{"formula": "KAuCl4", "sg": "P21/c, no. 14", "case": "+2.4% uniaxial strain along [010]", "xc": "r2SCAN meta-GGA", "lattice parameter along the a axis [angstrom]": 8.635, "unit-cell parameter b [angstrom]": 6.539, "lattice constant c [angstrom]": 12.18, "density ρ [g cm⁻³]": 3.669, "mean distance to the closest neighbouring atom [angstrom]": 2.447, "smallest first-neighbour distance of potassium [angstrom]": 3.172, "experimental value": "KAuCl4 (P21/c): a = 8.619, b = 6.35, c = 12.169 Å (178 K, X-ray diffraction, on the paper's own axes); unstrained KAuCl4 (monoclinic, P21/c): density 3.75 g/cm³"}
{"formula": "EuPo", "sg": "Fm-3m, no. 225", "xc": "DFT (PBEsol)", "lattice parameter along the a axis [angstrom]": 6.565, "density ρ [g cm⁻³]": 8.475, "mean distance to the closest neighbouring atom [angstrom]": 3.282, "average distance from Eu to its 6 nearest neighbors [angstrom]": 3.282, "experimental value": "a = 6.72 Å"}
{"formula": "ordered Pt2CuIn0.5Ga0.5", "sg": "I4/mmm, no. 139", "xc": "r2SCAN meta-GGA", "lattice parameter along the a axis [angstrom]": 5.666, "lattice constant c [angstrom]": 7.362, "density ρ [g cm⁻³]": 15.35, "mean distance to the closest neighbouring atom [angstrom]": 2.720}
{"formula": "CaScBi2", "sg": "R-3m, no. 166", "case": "substitutional Sn impurity at the Bi site (SnBi), 1 in 14", "xc": "r2SCAN meta-GGA", "lattice parameter along the a axis [angstrom]": 4.441, "lattice constant c [angstrom]": 21.79, "average distance from the dopant site to its 6 nearest neighbors [angstrom]": 3.080, "relative change in volume per atom [%]": 1.724}
{"formula": "Ti2AlN MAX phase", "xc": "r²SCAN0", "lattice parameter along the a axis [angstrom]": 2.953, "lattice constant c [angstrom]": 13.547, "experimental value": "a = 2.999, c = 13.65 Å"}
{"formula": "TiFePd2", "sg": "I4/mmm, no. 139", "xc": "r2SCAN meta-GGA", "remark": "doubtful", "lattice parameter along the a axis [angstrom]": 3.867, "lattice constant c [angstrom]": 7.675, "density ρ [g cm⁻³]": 9.160, "mean distance to the closest neighbouring atom [angstrom]": 2.724}
{"formula": "KAuCl2", "sg": "R-3m", "xc": "HSE06 hybrid DFT", "lattice parameter along the a axis [angstrom]": 4.982, "lattice constant c [angstrom]": 21.94, "density ρ [g cm⁻³]": 3.242, "mean distance to the closest neighbouring atom [angstrom]": 2.502}
{"formula": "NbRu2NiAl2", "sg": "Amm2", "case": "Ga substituting for Al (next to 4 Al, 2 Nb, 4 Ni and 4 Ru), 12.5% Ga", "xc": "r2SCAN meta-GGA", "lattice parameter along the a axis [angstrom]": 3.125, "unit-cell parameter b [angstrom]": 4.200, "lattice constant c [angstrom]": 12.60, "average distance from the dopant site to its 14 nearest neighbors [angstrom]": 2.783, "relative change in volume per atom [%]": 0.086}